orthorhombic Ca3Cu2O5 (No. 71), Cu 2p photoelectron line, reference: copper, in space group 225
functional: r²SCAN
remark: Divalent Cu's line probably comes out about 2 eV too low, so even the shift's sign may be wrong
initial-state BE shift: 0.10 eV

cubic Nb6FeSn (No. 200)
functional: r²SCAN
remark: metallic, and in good metals electrons carry most of the heat
K/G: 2.25
v_l: 5.62 km/s
transverse elastic wave velocity v_t: 2.97 km/s
average acoustic velocity: 3.32 km/s
T_Debye: 379 K
minimum lattice thermal conductivity κ_min: 0.95 W m-1 K-1

monoclinic C7H8Cl3N (No. 14)
functional: HSE06
calculated band gap: 3.91 eV

monoclinic ZrFe5Ga7 (No. 5), neutral vacant gallium site (next to 6 Fe, 7 Ga and 1 Zr), periodic cell with 26 atoms
functional: r²SCAN
DOS near E_F (about ±0.4 eV): 0.474 states/eV per atom
spin polarization P close to the Fermi level: -22.57 %
total magnetic moment per cell: 21.06 μB
largest atomic spin magnetic moment: 2.687 μB

cubic NiSe2
functional: vdW-DF-cx
average volume per atom: 16.8 A^3/atom
measured: volume = 17.65 Å³/atom (diffraction)

tetragonal Ba2FeF6 (No. 139)
functional: SevenNet-0 (machine-learned potential)
average volume per atom: 16.4 A^3/atom

rhombohedral Ta3Sb(PO4)6 (No. 146), 300 K
functional: r²SCAN
cubic anharmonicity of the forces at classical thermal amplitudes as a percentage of the harmonic term: 13

monoclinic Ba3SrMg2P4 (No. 8)
functional: vdW-DF3-opt2
ΔE_f: -1.07 eV per atom

orthorhombic Ag4Zn (No. 62)
functional: r²SCAN, quasi-harmonic to first order
r²SCAN orientation-averaged coefficient of linear thermal expansion at room temperature: 21.5 ×10⁻⁶ K⁻¹
thermodynamic Gruneisen parameter γ_th at room temperature from the r2SCAN meta-GGA: 2.68
α_V B_T (300 K, r²SCAN): 6.54 MPa/K

hexagonal Mg2SnN (No. 194)
functional: r²SCAN
average volume per atom: 16.9 A^3/atom

breyite (CaSiO3), phosphorus incorporated on the silicon sublattice, crystallographic site 2i, (x, y, z) = (0.27, 0.77, 0.98)
functional: DD-RSH-CAM
(+/-) charge transition level above the VBM: 6.91 eV
(+/-) charge transition level below the CBM: 1.96 eV

anti-PbCl2-type Rb2S
functional: r²SCAN+rVV10 and r²SCAN
wavenumber of the most intense infrared band: 153 cm-1
absolute infrared intensity of the most intense band: 148 km/mol
ΣI_IR: 490 km/mol
highest longitudinal-optic (LO) polar mode frequency: 229 cm-1

β-Sr2SiO4 (P21/c), Sr vacancy, site 4e at 0.31 0.16 0.08
functional: r²SCAN with HSE06 band edges
remark: further charges may be stable
(-/2-) charge transition level above the VBM: 1.95 eV
(-/2-) charge transition level below the CBM: 4.38 eV

hexagonal Hf6GaSb2 (No. 189)
functional: r²SCAN
modulus of rigidity: 66.6 GPa
Young's modulus E: 170 GPa
Poisson coefficient: 0.28
ρ_calc: 12.1 g/cc
K: 127 GPa
A^U: 0.16

tetragonal ZrCo2Ge2 (No. 139)
functional: r²SCAN
largest spin magnetic moment in an atom-centered sphere: 0.80 μB

rhombohedral Ba2CuO2Cl (No. 166)
functional: r²SCAN
ΔE_f: -2.36 eV per atom

orthorhombic Hf3Mn2Co (No. 47)
functional: r²SCAN
magnetization: 0.24 T
spin polarization of the density of states at the Fermi level: -17 %

tetragonal NiFeGaO4 (No. 91)
functional: r²SCAN+U shifted to the HSE06 gap
refractive index n (λ → ∞): 2.06
optical dielectric constant: 4.26
RI at 589 nm: 2.13
long-wavelength birefringence: 0.016
optical birefringence at 589 nm: 0.022
Abbe number: 20

tetragonal CuSn4 (No. 139)
functional: r²SCAN
single-crystal elastic constant C11: 84.1 GPa
single-crystal elastic constant C12: 55.2 GPa
single-crystal elastic constant C13: 42.4 GPa
single-crystal elastic constant C33: 103 GPa
single-crystal elastic constant C44: 7.0 GPa
single-crystal elastic constant C66: 32.1 GPa

hexagonal YNi2In3 (No. 191)
functional: r²SCAN
n(Y 4d) per atom summed over filled states: 2.0
barycentre of the filled part of the Y 4d band referenced to the Fermi energy: -1.88 eV
n(Ni 3d) per atom summed over filled states: 9.0
barycentre of the filled part of the Ni 3d band referenced to the Fermi energy: -1.59 eV
n(In 5s) per atom summed over filled states: 1.0
barycentre of the filled part of the In 5s band referenced to the Fermi energy: -6.40 eV

trigonal GaGeO3 (No. 162), nitrogen incorporated on the oxygen sublattice
functional: r²SCAN with HSE06 band edges
remark: further charges may be stable
emission linewidth at room temperature for hole capture by the -1 charge state: 0.60 eV

orthorhombic Ti2RhIr5 (No. 55)
functional: r²SCAN
free-carrier plasma energy without interband screening: 5.49 eV
minimum unscreened plasma energy over polarizations: 5.30 eV
solar-weighted absorptance of an optically thick sample: 36 %
luminous transmittance of a 10 nm thick film: 9 %
energy width ΔE of the hyperbolic window: 0.00 eV
average interband ε₂ between 800 and 2500 nm: 35

monoclinic Sr2InSbP (No. 11)
functional: r²SCAN+rVV10
average volume per atom: 32.5 A^3/atom

orthorhombic Cs2CdZrS4 (No. 70)
functional: r²SCAN+rVV10
average Bader volume per Cs atom: 40.3 Å^3
average Bader volume per Cd atom: 20.7 Å^3
average Bader volume per Zr atom: 14.5 Å^3
average Bader volume per S atom: 37.9 Å^3